First-principles data

Formula, Symmetry, Case, Theory, Remark, Result, observed
Sc5MgPd6, Immm, -, DFT (r2SCAN), -, "lightness (L*) 70; a* coordinate in CIELAB color space 8; b* 14; CIE 1976 a,b chroma 16", -
MgCu2-type NdPt2(100) on monoclinic CuAl(001), -, -, r2SCAN+rVV10, -, work of separation 3.36 J/m2; shortest film–substrate distance 2.42 Å; contact potential difference Φ(NdPt2) − Φ(CuAl) 0.268 eV, -
C2H2N4O3, P21/c, -, r2SCAN+rVV10, -, H–N nearest-neighbor distance 1.02 Å; O–N nearest-neighbor distance 1.22 Å; C–O nearest-neighbor distance 1.23 Å; C–N nearest-neighbor distance 1.30 Å, -
Nb2Ni, Fmmm, Fmm2 order, RPA@r2SCAN, -, energy relative to the ordered Fmmm structure 11.11 meV atom⁻¹, -
LiAlTe2 (lithium aluminum telluride), I-42d, -, r2SCAN+rVV10, -, Li-site V_zz 0.051 ×10²¹ V/m²; quadrupole asymmetry parameter for lithium 0.00; magnitude of e²qQ/h at the Li site 0.049 MHz; highest-frequency Li NQR line 0.024 MHz; Al-site V_zz 0.123 ×10²¹ V/m²; quadrupole asymmetry parameter for aluminum 0.00, -
LaIrSi2, Cmcm, -, DFT (r2SCAN), -, Fermi-level DOS projected onto La 5d orbitals (per eV per La atom) 0.57; Fermi-level DOS projected onto La 4f orbitals (per eV per La atom) 0.079; Fermi-level DOS projected onto Ir 5d orbitals (per eV per Ir atom) 0.38; Fermi-level DOS projected onto Si 3p orbitals (per eV per Si atom) 0.29, -
SrIrCu, Imma, -, DFT (r2SCAN), -, worst-axis resistivity scaling figure of merit ρ_0 × λ 25.5 ×10⁻¹⁶ Ω m²; transport spin polarization P_t 4 %, -
CaMg14CoO16, P4/mmm, temp. 600 K, r2SCAN+U, -, lattice thermal conductivity 10 W/(m·K); κ_L (isotopically pure) 10 W/(m·K); lattice thermal conductivity at a crystallite size of 100 nm 6.3 W/(m·K); phonon thermal diffusivity 2.5 mm²/s; constant-volume volumetric heat capacity ρc_v 3.98 MJ/(m³ K); C_v-weighted anharmonic phonon linewidth as % of frequency 2.8, -
(110)-oriented Cs2KCrBr6 surface, Fm-3m, d_slab = 11.8 Å, r2SCAN+rVV10, -, maximum local spin moment 2.949 Bohr magnetons, -
Hg3BeTe4, P-43m, -, r2SCAN+rVV10, -, specific isochoric heat capacity c_v at T = 298 K 0.169 kJ/(kg K), -
(001)-oriented arsenopyrite-type rhodium diantimonide surface, -, d_slab = 6.0 Å, DFT (LDA), doubtful: it includes the strain energy of another functional's geometry, γ_surf 0.81 J/m2, -
Nb5Ge3C, P63/mcm, -, DFT (r2SCAN), -, Fermi-level DOS projected onto Nb 4d orbitals (per eV per Nb atom) 0.57; Fermi-level DOS projected onto Ge 4s orbitals (per eV per Ge atom) 0.010; Fermi-level DOS projected onto Ge 4p orbitals (per eV per Ge atom) 0.089; Fermi-level DOS projected onto C 2p orbitals (per eV per C atom) 0.11, -
Tl2CdTe2, P21/m, -, hybrid DFT (HSE06), -, calculated E_g 0.47 eV, -
Cs2SrI2Cl2, I4/mmm, -, r2SCAN+rVV10, -, in-plane (ab) electron effective mass 0.36 m0; electron effective mass m_e* along the c direction 0.37 m0, -
VN/InAlAs2(001), -, -, r2SCAN with HSE06 band edges, this method failed a lab check: a barrier's change between two contacts on one III–V crystal; this method failed a lab check: a barrier's change between two nitrides or other such compounds on Si or Ge, electron injection barrier 0.86 eV; hole injection barrier 0.50 eV, -
Pa2OsSi2, Immm, -, DFT (r2SCAN), -, absorption cross section per unit volume of a small sphere in water from 400 to 700 nm 14 μm²/μm³; absorption cross section per unit volume of a small sphere in water from 700 to 1350 nm 4.1 μm²/μm³, -
Zn2SiO4 (zinc silicate), I-42d, Va_Si center, r2SCAN with HSE06 band edges, -, no. of unpaired electrons for defect charge +3 1; no. of unpaired electrons for defect charge +2 0.00; no. of unpaired electrons for defect charge +1 1; no. of unpaired electrons for defect charge 0 0.00; no. of unpaired electrons for defect charge -2 0.00; no. of unpaired electrons for defect charge -3 1, -
Y3Bi5O12, I-43m, -, DFT (r2SCAN), -, effective mass of electrons 2.20 m0, -
VO2 (vanadium dioxide), C2/m, -, r2SCAN+U, -, V-site V_zz 4.57 ×10²¹ V/m²; quadrupole asymmetry parameter for vanadium 0.41; magnitude of e²qQ/h at the V site 5.74 MHz; highest-frequency V NQR line 1.21 MHz, -
NbWMo2, Fm-3m, -, DFT (r2SCAN), -, 450 nm reflectance 58 %; 550 nm reflectance 53 %; 633 nm reflectance 58 %; 650 nm reflectance 60 %, -
rock-salt HfN, Fm-3m, -, r2SCAN+SOC, -, atomic volume 11.6 A^3/atom, volume = 11.53 Å³/atom (diffraction)
La2Ni4AuP3, P-4m2, -, DFT (r2SCAN), -, Au 5d electron count per atom (filled states) 9.6; mean energy of the filled gold 5d states measured from the Fermi level -5.32 eV; P 3p electron count per atom (filled states) 3.8; mean energy of the filled phosphorus 3p states measured from the Fermi level -4.13 eV, -
Sn2VO6, P21/c, -, r2SCAN+U+rVV10, the magnetic order is undecided, max. atomic moment 0.81 Bohr magnetons; saturation magnetic polarisation J_s 0.12 T; energy gain of the FM state over the most stable alternative spin configuration 0.0 meV per magnetic atom, -
Cs2LiTlCl6, Fm-3m, "(001)-plane biaxial strain: +1.5%, cell clamped out of plane", DFT (r2SCAN), -, lowest ω_opt(Γ) (< 0 if imaginary) 44.39 1/cm; average ε_∞ 3.133; directionally averaged long-wavelength refractive index 1.770, -